DFT results

crystal  symmetry  system  theory  remark  result  measured
hexagonal Zr17Al7  P-6m2  -  a learned potential, on a structure that the potential relaxed and DFT didn't  -  volume after relaxation with a machine-learning interatomic potential instead of DFT 20.62 Å³/atom; energy of formation ΔEf from a machine-learned interatomic potential at the geometry optimized with that potential rather than DFT -0.293 eV per atom; ΔE_MLIP vs. competing phases (MLIP-relaxed, not DFT-relaxed) 46 meV per atom  -
tetragonal TeSe  I4/m  -  r2SCAN+rVV10  -  bare conduction-electron plasma energy Ep 5.93 eV; minimum unscreened plasma energy over polarizations 2.26 eV; lowest bulk plasmon energy 6.31 eV; plasmonic quality factor −ε1/ε2 at 633 nm 0.46; total solar absorptance of an opaque surface 35 %  -
monoclinic C16H12CdN2O8  P2/c  -  HSE06  -  computed energy gap 3.95 eV  -
spinel MgIn2O4  -  -  r2SCAN+U  -  mass per unit volume 5.90 g/cm^3; signed distance to the hull of all other phases (positive above) 39 meV per atom  -
cubic perovskite BaZrO3  -  vacant Ba site (Va_Ba)  r2SCAN with HSE06 band edges  -  number of unpaired electrons in the +2 charge state 0.00; number of unpaired electrons in the +1 charge state 1; number of unpaired electrons in the 0 charge state 0.00; number of unpaired electrons in the -1 charge state 1; number of unpaired electrons in the -2 charge state 0.00  -
tetragonal ZrO2  P4_2/nmc  +1% uniaxial strain along [001]  LDA  -  strain energy per atom 0.894 meV per atom; uniaxial stress (+ tensile, − compressive) 3.279 GPa  -
orthorhombic Ce2(CN2)NCl  Cmmm  at 300 K  r2SCAN  -  median vg (heat carriers, lowest-κ direction) 1.6 km s⁻¹; τ_median of heat carriers along the axis of smallest κ 11 ps  -
hexagonal Y3PtAl3Sn2  P-62m  -  r2SCAN  -  distance between the nearest platinum and aluminum atoms 2.69 Å; distance between the nearest yttrium and platinum atoms 2.90 Å; distance between the nearest aluminum and tin atoms 2.91 Å  -
orthorhombic LiZr2N3  Immm  -  r2SCAN  -  E_hull 0.0 meV per atom; crystal binding energy relative to isolated atoms 6.26 eV per atom; mass per unit volume 5.47 g/cm^3  -
amorphous Si-Sr-O (cation ratio Si:Sr = 70:30)  -  -  r2SCAN+rVV10  a learned potential made the glass  mass density ρm 3.057 g/cm^3; Young's modulus of elasticity 63.014 GPa; avg. CN of cations 4.785; mean bond distance 2.023 Å; formation energy per atom -3.110 eV per atom  -
triclinic NiSi4P4  P1  -  r2SCAN  -  plasma frequency 0.85 eV; √⟨v_F²⟩ 2.62 ×10⁵ m/s; ρλ 186 ×10⁻¹⁶ Ω m²; minimum plasma energy ħω_p 0.69 eV; maximum plasma frequency 1.00 eV; ρλ along the most favorable axis 149 ×10⁻¹⁶ Ω m²  -
orthorhombic MnCuAs(100) slab  Pnma  Mn-terminated, with Cu beneath  r2SCAN  -  displacement of surface manganese atoms away from the middle of the slab -0.43 Å  -
antiperovskite Rb3AuO  -  -  r2SCAN  -  mass per unit volume 4.66 g/cm^3; signed distance to the hull of all other phases (positive above) 20 meV per atom; crystal binding energy relative to isolated atoms 2.45 eV per atom  -
monoclinic TeSO4  C2/c  -  r2SCAN+rVV10 shifted to the HSE06 gap  -  direct-transition absorption onset at α = 1 × 10⁴ cm⁻¹ 3.91 eV; computed offset of the absorption onset above the band gap 0.22 eV; direct-transition absorption onset at α = 10 × 10⁴ cm⁻¹ 4.39 eV; α at 589 nm (direct transitions only) 0.00 per μm; ideal solar cell efficiency η (thickness L = 0.5 μm, direct absorption) 0.1 %  -
Cd6S5Te  R3  +0.5% uniaxial strain along [1-100]  HSE06  -  mean transverse normal strain -0.174 %  -
monoclinic SnH2F2  P2_1  -  HSE06  -  computed minimum direct band gap 5.14 eV; computed SOC-corrected band gap 4.68 eV; computed direct band gap with SOC 5.06 eV  -
LaCu4Pd  F-43m  -  PET-MAD-S 1.6 (machine-learned potential)  -  B0 95 GPa  -
triclinic SrFe2(P2O7)2  P-1  -  r2SCAN+U  -  bulk-to-shear modulus ratio 1.68; longitudinal elastic wave velocity (vl) 6.23 km s⁻¹; speed of sound (transverse waves) 3.59 km s⁻¹; average speed of sound 3.99 km s⁻¹; Debye temperature 515 K; minimum lattice thermal conductivity κ_min 1.4 W/m·K  -
tetragonal MgTa2Ir3  P4/mmm  -  r2SCAN  -  C11 316 GPa; C12 175 GPa; C13 149 GPa; C33 284 GPa; C44 120 GPa; C66 83.8 GPa  -
rhombohedral CaLa6OsI12  R-3  -  r2SCAN+rVV10  -  E_hull 0.0 meV per atom; crystal binding energy relative to isolated atoms 4.26 eV per atom; mass per unit volume 5.17 g/cm^3; ΔHf (incl. SOC) -1.561 eV per atom  -
orthorhombic TmGaS3  Ama2  -  HSE06  4f levels left out  computed energy gap 2.94 eV  -
rhombohedral ordered BiSb0.5As0.5  R3m  -  r2SCAN+rVV10  -  real dielectric function ε1(633 nm) 24; imaginary permittivity ε″ at 633 nm 27  -
trigonal Ge3Bi12Si2Te19  P31m  far pair  PET-OMat-S (machine-learned potential)  doubtful: it includes the strain energy of another functional's geometry  pair interaction energy (negative = attractive) -0.115 eV  -
MnTi3Te6  R-3  -  r2SCAN  -  m(Mn) 4.25 μB; m(Te) 0.06 μB  -
tetragonal ordered NiPdGe0.5Si0.5  P4mm  -  r2SCAN  -  distance between the nearest nickel and silicon atoms 2.29 Å; distance between the nearest nickel and germanium atoms 2.36 Å; distance between the nearest palladium and silicon atoms 2.37 Å; distance between the nearest palladium and germanium atoms 2.46 Å  -
orthorhombic GdZr2F11  Ibam  -  r2SCAN  -  ΔHf -4.14 eV per atom  -
monoclinic Tl2Te3  Cc  -  BEEF-vdW  -  volume 39.0 Å³/atom  volume 32.91 Å³/atom (diffraction)
monoclinic K2PaS3  C2/m  -  r2SCAN+rVV10  -  density-of-states mass of conduction electrons 9.1 m₀; conduction band effective density of states Nc at 300 K 6.8e+20 per cm³; gap to the next-higher conduction band in the same spin channel 0.01 eV; mdh* 31 m₀; effective density of states in the valence band at 300 K 4.2e+21 per cm³; ΔE to next VB (same spin) 2.34 eV  -
tetragonal LaAc(AsO4)2  I-4m2  -  r2SCAN  -  density-of-states mass of conduction electrons 0.52 m₀; conduction band effective density of states Nc at 300 K 9.3e+18 per cm³; energy separation between the two lowest conduction bands 0.91 eV; effective hole mass 2.2 m₀; mdh* 9.7 m₀; effective density of states in the valence band at 300 K 7.5e+20 per cm³  -
tetragonal Cs3Mn2Br2Cl5  I4/mmm  -  r2SCAN+U+rVV10  -  abs(CQ) for Br 95.9 MHz; highest pure quadrupole resonance frequency of bromine 47.9 MHz  -
rhombohedral Y9Al5S21  R3  -  r2SCAN  -  bulk-to-shear modulus ratio 1.77; longitudinal elastic wave velocity (vl) 5.67 km s⁻¹; speed of sound (transverse waves) 3.22 km s⁻¹; average speed of sound 3.58 km s⁻¹; Debye temperature 386 K; minimum lattice thermal conductivity κ_min 0.88 W/m·K  -
tetragonal Ir4Ge3  I4/mmm  -  r2SCAN  -  mass per unit volume 15.04 g/cm^3; signed distance to the hull of all other phases (positive above) 390 meV per atom; crystal binding energy relative to isolated atoms 5.63 eV per atom; total density of states (TDOS) at EF 0.68 per eV per atom  -